- InTi$_2$C MAX phase: PBEsol+DMFT linear specific heat coefficient γ 3.008 mJ/(mol K²)
- Ac3Cu2RuO9 [C2/m]: r²SCAN distance to the convex hull 1 meV per atom, cohesive energy 5.70 eV per atom, density of states at the Fermi level 0.16 per eV per atom, unrenormalized Sommerfeld coefficient γ$_0$ 5.7 mJ/(mol K²), ρ 9.16 g/cm3, ΔE$_f$ with SOC -2.346 eV per atom
- Au$_2$VTa$_5$ [No. 115]: PBEsol+DMFT linear specific heat coefficient γ 61.856 mJ/(mol K²)
- CoPt2Ni [R-3m]: PBEsol+DMFT linear specific heat coefficient γ 95.56 mJ/(mol K²)
- Ta$_4$ScS$_8$ [No. 194]: r²SCAN distance to the convex hull 0.0 meV per atom, cohesive energy 6.06 eV per atom, density of states at the Fermi level 0.34 per eV per atom, unrenormalized Sommerfeld coefficient γ$_0$ 10.5 mJ/(mol K²), ρ 6.83 g/cm3, ΔE$_f$ with SOC -1.474 eV per atom
- Zn$_2$Pd$_3$Ni [No. 65]: r²SCAN distance to the convex hull 52 meV per atom, cohesive energy 3.70 eV per atom, density of states at the Fermi level 0.35 per eV per atom, unrenormalized Sommerfeld coefficient γ$_0$ 4.98 mJ/(mol K²), ρ 10.39 g/cm3
- Nb2PdSe2S4 [C2/m]: r2SCAN+rVV10 constant-volume heat capacity (Cv, 50 K) 45.0 J/(mol K), constant-volume heat capacity (Cv, 100 K) 109.8 J/(mol K), constant-volume heat capacity (Cv, 200 K) 179.1 J/(mol K), constant-volume heat capacity (Cv, 298 K) 201.6 J/(mol K), constant-volume heat capacity (Cv, 600 K) 218.7 J/(mol K), constant-volume heat capacity (Cv, 1000 K) 222.3 J/(mol K)
- hexagonal La(OH)3 [P63/m]: r²SCAN S$_{vib}$(50 K) 8.4 J/(mol K), S$_{vib}$(100 K) 30.1 J/(mol K), S$_{vib}$(200 K) 79.8 J/(mol K), S$_{vib}$(298 K) 121.8 J/(mol K), S$_{vib}$(600 K) 212.8 J/(mol K), S$_{vib}$(1000 K) 286.3 J/(mol K) [experiment: standard entropy = 117.8 J/(mol K) (298.15 K, low-temperature calorimetry)]
- zinc-blende InN: r²SCAN constant-volume heat capacity (Cv, 50 K) 9.2 J/(mol K), constant-volume heat capacity (Cv, 100 K) 18.8 J/(mol K), constant-volume heat capacity (Cv, 200 K) 31.2 J/(mol K), constant-volume heat capacity (Cv, 298 K) 38.8 J/(mol K), constant-volume heat capacity (Cv, 600 K) 46.6 J/(mol K), constant-volume heat capacity (Cv, 1000 K) 48.6 J/(mol K) [experiment: InN (wurtzite, P63mc): heat capacity = 41.87 J/(mol K) (300 K)]
- CoFe$_{14}$V [No. 65]: r²SCAN distance to the convex hull 10 meV per atom, cohesive energy 4.73 eV per atom, density of states at the Fermi level 0.55 per eV per atom, unrenormalized Sommerfeld coefficient γ$_0$ 20.8 mJ/(mol K²), ρ 7.92 g/cm3
- Y4Ga5Si2 [P2/m]: r²SCAN distance to the convex hull 76 meV per atom, cohesive energy 4.35 eV per atom, density of states at the Fermi level 0.47 per eV per atom, unrenormalized Sommerfeld coefficient γ$_0$ 12.2 mJ/(mol K²), ρ 5.46 g/cm3
- ScMnNiP2 [I-4m2]: r²SCAN distance to the convex hull 170 meV per atom, cohesive energy 4.63 eV per atom, density of states at the Fermi level 0.32 per eV per atom, unrenormalized Sommerfeld coefficient γ$_0$ 3.85 mJ/(mol K²), ρ 5.41 g/cm3
- AlInV$_4$C$_2$ [No. 187], at 6 GPa: PBEsol+DMFT linear specific heat coefficient γ 13.408 mJ/(mol K²)
- Cu$_2$As$_2$SeS [No. 7], cell parameters taken from Au$_2$As$_2$SeS: PBEsol+DMFT linear specific heat coefficient γ 1.206 mJ/(mol K²)
- Ni$_2$Si [No. 225]: PBEsol+DMFT linear specific heat coefficient γ 6.774 mJ/(mol K²)
- CsCl-type CoSi, -1.5% (001) biaxial strain: PBEsol+DMFT linear specific heat coefficient γ 7.080 mJ/(mol K²) [experiment: CoSi (P213): Sommerfeld coefficient = 1 mJ/(mol K²) (at a low temperature, from the heat capacity, on a single crystal)]